Measured properties

Gd2Zr2O7 (cubic pyrochlore, Fd-3m, 88 atoms per cell, ceramic, X-ray diffraction) by measurement -> cell volume 1166 Å³, or 13.25 Å³ per atom